{"compound": "tetragonal Mg2Au2Sb", "space_group": "No. 127", "method": "r²SCAN", "absorption cross section per unit volume of a small sphere in water from 400 to 700 nm [μm²/μm³]": 11, "absorption cross section per unit volume of a small sphere in water from 700 to 1350 nm [μm²/μm³]": 3.2}
{"compound": "tetragonal Ge2Si", "space_group": "No. 119", "method": "r²SCAN", "min. optical phonon freq. at Γ (imag. as negative) [cm-1]": 90.08, "direction-averaged lattice contribution to the thermal conductivity at room temperature [W m⁻¹ K⁻¹]": 57.82, "κph(300 K) perpendicular to the c axis [W m⁻¹ K⁻¹]": 62.97, "κl,avg (300 K, no isotope scattering) [W m⁻¹ K⁻¹]": 68.43}
{"compound": "Ca4Zr3O10", "space_group": "I4/mmm", "method": "mBEEF", "average electron effective mass [m_0]": 0.58}
{"compound": "orthorhombic CsVS3", "space_group": "No. 20", "method": "rev-vdW-DF2", "remark": "doubtful: it includes the strain energy of another functional's geometry", "ΔEf [eV atom⁻¹]": -1.15}
{"compound": "RbBiO3", "space_group": "R-3", "method": "r²SCAN", "m*_DOS (electrons) [m_0]": 0.51, "effective density of states in the conduction band at room temperature [per cm³]": 9.1e+18, "energy separation between the two lowest conduction bands [eV]": 2.13, "hole effective mass [m_0]": 8.8, "m*_DOS,h [m_0]": 24, "effective density of states at the valence band edge at room temperature [per cm³]": 2.9e+21}
{"compound": "orthorhombic Cs5Nb2S4Br9", "space_group": "No. 71", "method": "r2SCAN+rVV10", "E_above_hull [meV/atom]": 0.0, "cohesive energy of the solid [eV atom⁻¹]": 3.70, "theoretical density [g/cc]": 4.19}
{"compound": "orthorhombic Ti5Si4", "space_group": "No. 62", "system": "at 600 K", "method": "r²SCAN", "remark": "metallic, and in good metals electrons carry most of the heat; the lattice part leaves out scattering by electrons, so may be too high", "a-axis lattice thermal conductivity [W m⁻¹ K⁻¹]": 5.3, "lattice thermal conductivity along the b axis [W m⁻¹ K⁻¹]": 4.0, "lattice thermal conductivity along [001] [W m⁻¹ K⁻¹]": 5.0}
{"compound": "orthorhombic ScIn2N3", "space_group": "No. 44", "method": "PBEsol", "remark": "without LO-TO splitting", "ω_max(Γ) [cm-1]": 581}
{"compound": "monoclinic RuIrTe4", "space_group": "No. 10", "method": "r²SCAN", "CIELAB lightness L*": 74, "a* coordinate in CIELAB color space": -1, "b*": -1, "chroma C*": 1}
{"compound": "trigonal FeSn2(CN)6", "space_group": "No. 147", "method": "HSE06", "computed band gap of the monolayer [eV]": 5.10}
{"compound": "monoclinic NiPd8Cu2", "space_group": "No. 12", "method": "r²SCAN", "net spin moment [Bohr magnetons per atom]": 0.27}
{"compound": "orthorhombic CaPd5Si2", "space_group": "No. 71", "method": "r²SCAN", "computed Eg [eV]": 0.00}
{"compound": "tetragonal Co2MnAl", "space_group": "No. 123", "method": "GAM", "remark": "doubtful", "ΔEf [eV atom⁻¹]": -0.26, "expt.": "Co2MnAl (alloy, Pm-3m): formation enthalpy -110.4 kJ/mol, or -0.2861 eV/atom (298 K, high-temperature direct synthesis calorimetry)"}
{"compound": "Sc2AgGa2", "space_group": "P4/mbm", "method": "r²SCAN", "ΔEf [eV atom⁻¹]": -0.56}
{"compound": "rhombohedral Sc8AsP3Te3", "space_group": "No. 166", "method": "r²SCAN", "Re(ε) at 633 nm": 6.3, "absorptive part ε2 of the complex permittivity for 633 nm light": 7.7}
{"compound": "monoclinic Y2CoGeO6", "space_group": "No. 14", "system": "at 300 K", "method": "r2SCAN+U", "frequency below which phonons contribute 50% of κL [cm-1]": 74, "frequency below which phonons contribute 90% of κL [cm-1]": 210}
{"compound": "rock-salt HgO", "space_group": "No. 225", "system": "started as I4/mmm", "method": "LDA", "ΔEf [eV atom⁻¹]": -0.44, "expt.": "HgO (montroydite, Pnma): formation enthalpy -21.71 kcal/mol (red form)"}
{"compound": "monoclinic Ca3Ag4Al7", "space_group": "No. 12", "method": "r²SCAN", "Ag 4d PDOS per atom integrated over occupied states": 9.8, "centre of gravity of the occupied Ag 4d states with respect to the Fermi energy [eV]": -5.78, "Al 3p PDOS per atom integrated over occupied states": 2.6, "centre of gravity of the occupied Al 3p states with respect to the Fermi energy [eV]": -2.97}
{"compound": "orthorhombic ordered Sn0.5Ge0.4Si0.1", "space_group": "No. 44", "method": "GFN1-xTB (tight binding)", "min. optical phonon freq. at Γ (imag. as negative) [cm-1]": 16.88}
{"compound": "monoclinic Ba3SrAu3", "space_group": "No. 11", "method": "r²SCAN", "average Bader volume of Ba [Å3]": 41.5, "average Bader volume of Sr [Å3]": 21.6, "average Bader volume of Au [Å3]": 46.0}
{"compound": "Rb2GeW3O12", "space_group": "C2", "method": "r²SCAN", "average electron effective mass [m_0]": 4.10}
{"compound": "monoclinic Sn3Ge3Se2Te4", "space_group": "No. 8", "method": "HSE06", "remark": "doubtful: the cell's symmetry or starting geometry may have kept it from a lower structure", "computed Eg [eV]": 0.55}
{"compound": "monoclinic CsRbNaI3", "space_group": "No. 11", "method": "r2SCAN+rVV10", "Na–I nearest-neighbor distance [Å]": 3.10, "Rb–I nearest-neighbor distance [Å]": 3.63, "Cs–I nearest-neighbor distance [Å]": 3.83}
{"compound": "tetragonal YSi2 (001) contact to LaSF (001)", "method": "r2SCAN+rVV10 with HSE06 band edges", "remark": "this method failed a lab check: a barrier's change between two metals on one substrate", "Ec − EF at the interface [eV]": 0.00, "EF − Ev at the interface [eV]": 2.35}